Computed values

CrCo3Te4Br4 in P1, triclinic
functional: rVV10
formation energy from the elements: -0.4 eV atom⁻¹

Mg3Au3Al2 in P6_3/mcm, hexagonal
functional: r2SCAN
width of the energy range where the principal components of Re ε differ in sign: 0.00 eV
⟨ε2^inter⟩ (800–2500 nm): 60

ThSiO4 in P2_1/c, monoclinic
functional: r2SCAN shifted to the HSE06 gap
RI at 589 nm (along b): 1.87
n at 589 nm along the indicatrix axis 56° from the crystallographic c axis: 1.87
refractive index at 589 nm in a direction 21° from the a axis: 1.88
experimental value: refractive index = 1.9 (huttonite (monazite type), single crystal, at 589 nm, mean index, natural mineral)

GaSb/In0.0625Al0.4375Ga0.5As0.5Sb0.5, coherently strained to (001)-oriented GaSb
functional: HSE06 with spin–orbit coupling
conduction band step from the first layer to the second layer: 0.0223 eV
valence band step from the second layer to the first layer: 0.341 eV
theoretical energy gap of the first layer: 0.589 eV
theoretical energy gap of the second layer: 0.952 eV

Sr2AgAuCo2Si4 in C222, orthorhombic
functional: HSEsol
total magnetic moment per atom: 0.4 Bohr magnetons per atom

Ba3Pd2Zn4 in C2/m, monoclinic
functional: r2SCAN
optical dielectric constant (real part, 633 nm): -8.8
Im(ε) at 633 nm: 12

P4/nmm BaHCl(001) on P-4m2 AlInP2(100) [zincblende (110)]
functional: r2SCAN+rVV10
ideal work of separation: 0.34 J/m^2
minimum distance across the interface d_min: 2.33 Å
interfacial dipole shift: -0.99 eV

Sr2PtZn7 in P-4m2
functional: r2SCAN
EFG Vzz (Sr): 0.32 ×10²¹ V/m²
Sr quadrupolar asymmetry parameter ηQ: 0.93
magnitude of the Sr quadrupole coupling constant: 2.33 MHz
highest Sr NQR frequency: 0.360 MHz

BaSrCuSb2 in Cmc2_1, orthorhombic
functional: r2SCAN
lowest zone-center optical phonon frequency (negative if imaginary): 45.76 cm^-1

Zn3CdGa2N2O4 in P1, -0.75% uniaxial strain along [100]
functional: PBEsol
theoretical minimum direct band gap: 0.778 eV

HoH3 in P-3c1, electrons
functional: r2SCAN with spin–orbit coupling
remark: The undoped crystal's own electrons and holes change the coefficient by 10 μV/K or more up to 10¹⁹ per cm³ at 300 K, up to 10²⁰ at 600 K and up to 10²⁰ at 900 K, and the second set's often at heavier doping and lower temperature too. Those values, of which some even have their sign reversed, hang on the gap, and on giving electrons and holes the same relaxation time. r2SCAN usually makes a gap too narrow. In the DFT code and without spin-orbit coupling, HSE06 gives these bands a gap of 0.18 eV
thermopower at 600 K for a doping level of 1e+18 cm⁻³: 9 μV/K
thermopower at 600 K for a doping level of 1e+19 cm⁻³: -15 μV/K
thermopower at 600 K for a doping level of 1e+20 cm⁻³: -95 μV/K

PtAg3 in R-3m
functional: WC
remark: doubtful: it includes the strain energy of another functional's geometry
formation energy from the elements: 0.0 eV atom⁻¹

Rb2Sn2BiSb in P3m1, trigonal
functional: r2SCAN+rVV10
formation energy relative to the convex hull: 1 meV per atom
E_coh per atom: 2.71 eV atom⁻¹
volumetric mass density: 5.23 g/cm³
E_form (SOC): -0.383 eV atom⁻¹

BaSe2O5 in P2_1/c, monoclinic, electron carriers
functional: r2SCAN with spin–orbit coupling
maximum PF/τ at 300 K: 13 ×10¹⁰ W/(m K² s)
maximum PF/τ at 600 K: 23 ×10¹⁰ W/(m K² s)
maximum PF/τ at 900 K: 29 ×10¹⁰ W/(m K² s)

Cs2CeCl6 in P-3m1, trigonal, electron carriers
functional: HSE06 with spin–orbit coupling
remark: The electrons are so heavy that they may hop rather than move in bands, which the calculation assumes
thermopower at 300 K for a doping level of 1e+18 cm⁻³: -865 μV/K
thermopower at 300 K for a doping level of 1e+19 cm⁻³: -666 μV/K
thermopower at 300 K for a doping level of 1e+20 cm⁻³: -468 μV/K
thermopower at 300 K for a doping level of 1e+21 cm⁻³: -266 μV/K

awaruite (Ni3Fe), substitutional Al on the Ni site, 1 in 24
functional: r2SCAN
a-axis lattice constant: 3.523 Å
mean dopant–neighbour distance over the 12 closest atoms: 2.517 Å
ΔV_atom/V_atom: 0.755 %

Rb2AuF5 in P4/mmm, tetragonal
functional: r2SCAN
formation energy relative to the convex hull: 86 meV per atom
E_coh per atom: 3.26 eV atom⁻¹
volumetric mass density: 4.69 g/cm³
E_form (SOC): -2.111 eV atom⁻¹

La2NI2F in Ibam
functional: r2SCAN+rVV10
theoretical minimum direct band gap: 3.03 eV
theoretical electronic band gap Eg with SOC included: 2.87 eV

CoMnO4 in C2/m, monoclinic
functional: HSE06
theoretical Eg: 2.4 eV

Sc2PbS4 in R-3m
functional: BEEF-vdW
mean atomic volume: 28 Å³/atom
experimental value: Sc2PbS4 (Pnma): volume = 21.40 Å³/atom (diffraction)

ordered BaTe0.2Se0.8 in Immm, orthorhombic
functional: r2SCAN with spin–orbit coupling
intrinsic thermopower at 900 K: -584 μV/K

Ba2EuNbO6 in Fm-3m
functional: r2SCAN
formation energy relative to the convex hull: 7 meV per atom
E_coh per atom: 6.15 eV atom⁻¹
volumetric mass density: 6.57 g/cm³
experimental value: density = 6.75 g/cm³

a-Se0.6As0.25Te0.15
functional: r2SCAN+rVV10
remark: a learned potential made the glass
phonon heat capacity Cv(500 K) in the harmonic approximation: 0.288 J g⁻¹ K⁻¹
phonon heat capacity Cv(600 K) in the harmonic approximation: 0.289 J g⁻¹ K⁻¹

Bi3TaO7 in C2221
functional: HSE06
total magnetic moment per atom: 0.0 Bohr magnetons per atom